Simulation summary

Formula, Space group, Case, Functional, Result, measured
CdAs2O6, P-31m, +2.25% uniaxial strain along [0001], DFT (PBEsol), mean lateral strain ε_lat -0.345 %, -
Ba2CuHg, "Fm-3m, cubic", -, DFT (r2SCAN), smallest principal plasma frequency ħω_p 4.65 eV; integrated solar absorptance A_sol of an optically flat surface 42 %; plasmonic FOM (−Re ε/Im ε) at 633 nm 0.22; power reflection coefficient at 633 nm 41 %; visible light transmittance of a film 10 nm thick 41 %, -
Y3In5, Cmcm, (110) surface, DFT (PBE), surface formation energy 0.88 J/m^2, -
half-Heusler ZrCoSb, -, keeping the ZrCoBi lattice, DFT-LDA, calculated energy band gap 1.04 eV, -
NbOS, -, "freestanding sheet, bilayer, one layer rotated by 180°, O directly above Nb", DFT (r2SCAN), D(E) averaged from about 0.2 eV below to about 0.2 eV above E_F 1.169 states/eV per atom, -
CaAu3P2, P63/mmc, "wavelength: 633, thickness: 10", "PBEsol, from the optical spectrum", plasma frequency ω_p of the free electrons 3.86 eV, -
BeZnS2, "P-4m2, tetragonal", +0.5% strain applied along the [100] axis, DFT (PBEsol), bulk modulus 87 GPa, -
Ba2CoO3, "P4/nmm, tetragonal", -, DFT (r2SCAN), maximum local moment m_max 2.37 μB; volume magnetization μ_0M 0.00 T, -
zirconium titanate, "P2/c, monoclinic", "+2% (010) biaxial strain, out-of-plane dimension fixed", DFT (PBE), calculated energy band gap 2.70 eV, "unstrained ZrTiO4 (alloy, Pbcn): band gap 3.65 eV (diffuse reflectance at room temperature)"
chromium disulfide, "I-42d, tetragonal", -, TPSS, largest single-site spin moment (m_max) 2.208 μB, -
LiAg2NbSe4, "P-42m, tetragonal", -, DFT (r2SCAN), density 4.39 g/cm^3; decomposition energy ΔE_d (compound minus competing phases) -1 meV per atom, -
Na7Au3O2, I4/mmm, -, r2SCAN+rVV10, cell volume per atom 19.9 A^3/atom, -
ullmannite-type PdSbS, "P2_13, cubic", -, DFT (PBEsol), VRH Poisson's ratio 0.338; longitudinal acoustic velocity (polycrystalline average) 4.621 km/s; polycrystalline transverse sound velocity 2.288 km/s; Debye temperature (elastic) 284.1 K, -
ZrCoSn, P-62m, -, DFT (r2SCAN), density 8.44 g/cm^3; decomposition energy ΔE_d (compound minus competing phases) 20 meV per atom; E_coh 5.00 eV atom⁻¹; N(E_F) 0.22 per eV per atom, -
lead sulfide, "P2_13, cubic", -, "a learned potential, harmonic, on a structure that the potential relaxed and DFT didn't", "minimum optical mode frequency at Γ from a machine-learning force field (MLFF, imaginary modes negative) 8 cm⁻¹; MLIP highest zone-center phonon frequency without the non-analytical correction 263 cm⁻¹; lowest phonon frequency at cell-doubling wavevectors from a machine-learning potential (negative if imaginary) 10 cm⁻¹; wavenumber of the largest imaginary mode from a machine-learned force field (written as negative, 0 if absent) 0 cm⁻¹; highest phonon frequency from a machine-learned interatomic potential 265 cm⁻¹; first moment of the normalised phonon DOS from a machine-learned potential 128 cm⁻¹", "PbS (Fm-3m): highest zone-centre phonon 65.04 cm⁻¹ (300 K, zone-centre TO phonon)"
MgCu2Al, "P3m1, trigonal", -, DFT (r2SCAN), cell volume per atom 14.2 A^3/atom, -
ZrCrB4, "Cmmm, orthorhombic", -, DFT (r2SCAN), density 5.70 g/cm^3; decomposition energy ΔE_d (compound minus competing phases) -14 meV per atom; E_coh 6.38 eV atom⁻¹; N(E_F) 0.22 per eV per atom, -
LuRu, Pm-3m, -, PBEsol with the coupling to phonons, electronic heat capacity coefficient γ_el 6.37 mJ/(mol K²), -
CoFeO3, "R3c, rhombohedral", -, DFT (PBE), density 5.79 g/cm^3; decomposition energy ΔE_d (compound minus competing phases) 52 meV per atom; E_coh 4.97 eV atom⁻¹, -
titanium dioxide, "I4/mmm, tetragonal", -, hybrid DFT (HSE06), cell volume per atom 17.3 A^3/atom, TiO2 (P42/mnm): volume 10.39 Å³/atom (diffraction)
Cs2Pb2Cl3Br3, Cm, +0.8% biaxial strain in the (100) plane, DFT-LDA, calculated minimum direct energy gap 1.601 eV, "unstrained CsPbBr1.5Cl1.5 (alloy, Pnma): band gap 2.72 eV"
MoP3, "Pnma, orthorhombic", -, DFT (r2SCAN), enthalpy of formation -0.34 eV atom⁻¹, -
CaCo2B2, "Pnma, orthorhombic", -, DFT (r2SCAN), enthalpy of formation -0.20 eV atom⁻¹, -
gamma-TiAl, P4/mmm, +1.5% biaxial strain in the (001) plane, DFT (PBE), D(E) averaged from about 0.2 eV below to about 0.2 eV above E_F 0.901 states/eV per atom; average electron speed at the Fermi level 3.688 10⁵ m/s, -